First-principles data

[DFT-r2SCAN] tetragonal Co3Al2Si (P4/mmm), (001)-oriented surface, outermost layer a half-occupied layer of Si, subsurface Co: outward displacement of the outermost Si atoms relative to the slab centre = -0.29 Å
[DFT-r2SCAN] rhombohedral ordered Mg0.5Zn0.5Te (R3m): ordinary refractive index = 2.533, index of refraction for c-polarized light = 2.480
[DFT-r2SCAN] tetragonal SmBi2O4Br (P4/mmm): modulus of rigidity (G) = 39.3 GPa, Young's modulus E = 99.7 GPa, Poisson ratio (ν) = 0.27, volumetric mass density = 8.27 g/cc, bulk modulus = 64.5 GPa, AU = 1.6
[DFT-PBEsol] rhombohedral LiYOSe (R3m): volume = 16.9 Å^3/atom
[r²SCAN+DMFT at 600 K] tetragonal Ca2IrN2 (I4/mmm): DMFT magnetic-ion character of the band-edge states (lesser of the two edge values, 0 if there is no gap or a broad band defines it) = 0.00 %
[r²SCAN+rVV10] monoclinic BiCu(CO3)2 (P2_1/c): volumetric mass density = 5.28 g/cc, formation energy with respect to competing phases = 77 meV atom⁻¹, atomisation energy per atom = 5.16 eV atom⁻¹
[DFT-PBEsol] SrHgPb (Cmc21), La substituting for Sr, 1 in 8: average DOS within approximately ±0.4 eV of the Fermi level = 0.329 states/eV per atom
[r²SCAN+U] cubic SrLaFeTiO6 (F-43m): avg. Bader charge (Sr) = 1.63 e, avg. Bader charge (La) = 2.19 e, avg. Bader charge (Fe) = 1.94 e, avg. Bader charge (Ti) = 2.36 e, avg. Bader charge (O) = -1.35 e
[r²SCAN+D4] orthorhombic Fe4O5 (Cmcm): calculated band gap Eg = 0.00 eV
[DFT-r2SCAN] hexagonal MgAg2Ga6 (P6/mmm): L* = 95, CIELAB a* = 0.00, CIELAB yellow-blue coordinate b* = 2, chroma C* = 2
[DFT-r2SCAN] orthorhombic Ca2ZrO4 (Pbam): energy above hull (E_hull) = 0.0 meV atom⁻¹, atomisation energy per atom = 6.53 eV atom⁻¹, volumetric mass density = 4.22 g/cc
[DFT-r2SCAN] orthorhombic Mo3MnB3 (Cmcm): net magnetization = 0.32 T, Fermi-level spin polarization = -6 %
[DFT-r2SCAN] hexagonal Ti2MnN (P6_3/mmc): volumetric mass density = 5.22 g/cc, formation energy with respect to competing phases = 58 meV atom⁻¹, atomisation energy per atom = 5.38 eV atom⁻¹, electronic density of states at the Fermi level N(EF) = 0.45 per eV per atom
[DFT-r2SCAN] HfTiVTa2C5 (Pm), +1.6% biaxial strain in the (001) plane: average DOS within approximately ±0.4 eV of the Fermi level = 0.315 states/eV per atom, energy difference ΔE with respect to the unstrained lattice = 10.04 meV atom⁻¹, average of the two in-plane principal stresses (tension taken as positive) = 9.046 GPa
[DFT-r2SCAN] tetragonal NbV5Sb2 (P-4m2): bare Drude plasma energy = 1.90 eV, ħω of the lowest plasmon = 20.21 eV, quasi-static Q_LSPR (−ε1/ε2) at 633 nm = 0.06, solar absorptivity of the opaque material = 38 %, luminous transmittance T_lum for a 10 nm thin film = 15 %, width of the hyperbolic frequency range = 0.00 eV
[DFT-PBEsol] orthorhombic MnFe5GeGa (Amm2), +0.5% uniaxial strain along [010]: volume = 11.5 Å^3/atom
[LAK] wurtz-stannite AgCd2GaS4: volume = 24.6 Å^3/atom [observed: volume = 23.30 Å³/atom (293 K, diffraction)]
[r²SCAN+rVV10] orthorhombic PdS2(001) on a cubic GaAs(110) substrate, fit 2: work of separation (WoS) = 0.266 J/m2, minimum distance across the interface d_min = 3.33 Å, interface dipole potential = 0.0677 eV
[DFT-r2SCAN] tetragonal MnRh4ZnGa2 (P4/mmm): bulk modulus B = 203 GPa
[r²SCAN+rVV10] trigonal Zr2PI2 (P-3m1): Vzz(Zr) = 1.11 ×10²¹ V/m², zirconium electric field gradient (EFG) asymmetry parameter = 0.00, Zr NQCC (absolute value) = 4.72 MHz, highest pure quadrupole resonance frequency of zirconium = 1.42 MHz, Vzz(P) = 0.43 ×10²¹ V/m², phosphorus electric field gradient (EFG) asymmetry parameter = 0.00
[DFT-r2SCAN] calcium ferrite-type MgAl2O4 (Pnma): electronic contribution to the dielectric constant from r2SCAN = 3.09 [observed: MgAl2O4 (Fd-3m): electronic permittivity = 2.96 (square of refractive index)]
[DFT-r2SCAN] tetragonal La2MgPd3P4 (P-4m2): NN Pd–P separation = 2.42 Å, NN Mg–P separation = 2.59 Å, NN La–P separation = 3.17 Å
[r²SCAN+U] CrTaO4 (I41md), at 300 K: percentage ratio of third-order to harmonic forces under classical thermal sampling = 14, % of heat-carrying phonon scattering from 4ph processes = 4, percent of lattice heat conduction due to interband phonon tunneling = 3
[DFT-r2SCAN] monoclinic ZrTaC (C2/m): ρ × λ (worst axis) = 20.5 ×10⁻¹⁶ Ω m²
[r²SCAN+rVV10] P63/mmc NbSe2(0001) on Pmn21 Cu2MgSiSe4(110): minimum distance across the interface d_min = 2.70 Å, interface dipole potential = 0.608 eV
[DFT-r2SCAN] Mg3Zn2Ga (Cmmm): plasma frequency = 8.68 eV, vF,rms = 12.9 ×10⁵ m/s, bulk resistivity × electron mean free path = 8.76 ×10⁻¹⁶ Ω m², minimum plasma frequency = 8.39 eV, maximum plasma energy ħω_p = 9.17 eV, electrical resistivity times electron mean free path (ρ·λ) for transport along the best axis = 7.95 ×10⁻¹⁶ Ω m²
[r²SCAN+rVV10] monoclinic RbLu5Te8 (C2/m): formation energy = -1.55 eV atom⁻¹
[DFT-r2SCAN] monoclinic Ca2Rh3As2 (C2/m): NN Rh–As separation = 2.43 Å, NN Ca–As separation = 2.94 Å
[DFT-r2SCAN] low quartz (SiO2), (C_{Si} + Ga_{Si}) complex (remark: the host may rearrange around C_Si–Ga_Si(+1)): (1+/0) level relative to the valence band maximum = -0.05 eV
[DFT-r2SCAN] monoclinic PdCu2AgAu (C2/m): number of electrons in occupied 5d states per Au atom = 9.8, centre of gravity of the occupied Au 5d states with respect to the Fermi energy = -4.64 eV
[DFT-r2SCAN] BaSrBi2O6 (P21): bulk modulus B = 113 GPa
[WC] LaSc2Rh9 (C2/m): average DOS within approximately ±0.4 eV of the Fermi level = 1.032 states/eV per atom